Calculated properties

When C14H22Cl2Cu2N4O2 in P-1 (at 4 GPa) is calculated with rVV10, the volume per atom is 8.0 Å³/atom. When C14H22Cl2Cu2N4O2 (P-1) at ambient pressure is measured, the volume is 9.98 Å³/atom (293 K, diffraction).
We ran r2SCAN on Pt2TiSi in Cmcm, No. 63 and found that its volume per atom is 15.0 Å³/atom.
We ran MACE-MPA-0 (machine-learned potential) on K2GaAlO4 in I-4, No. 82 and found that its volume per atom is 15.5 Å³/atom.
When Ba4AsBr2Cl3 in Imm2 is calculated with HSE06, the volume per atom is 38.7 Å³/atom.
When RuAl3 in P63/mmc, No. 194 is calculated with HSE06, the volume per atom is 15.1 Å³/atom.
We ran PET-OMat-S (machine-learned potential) on UIrGe2 in Immm, No. 71 and found that its volume per atom is 19.1 Å³/atom.
We ran r2SCAN on VFe2Ni in R-3m, No. 166 and found that its volume per atom is 11.7 Å³/atom.
When SrTe in P63/mmc is calculated with r2SCAN, the volume per atom is 38.2 Å³/atom.
When TiRh5 in Cmmm, No. 65 (+2% uniaxial strain along [001]) is calculated with HSE06, the volume per atom is 13.8 Å³/atom.
We ran r2SCAN+rVV10 on BiPd2ZrS6 in P21/c and found that its volume per atom is 20.6 Å³/atom.
When NaHTe in C2, No. 5 is calculated with PET-OMAD-S (machine-learned potential), the volume per atom is 29.7 Å³/atom.
We ran r2SCAN on Ho3(SeO3)4F in P63mc, No. 186 and found that its volume per atom is 15.5 Å³/atom.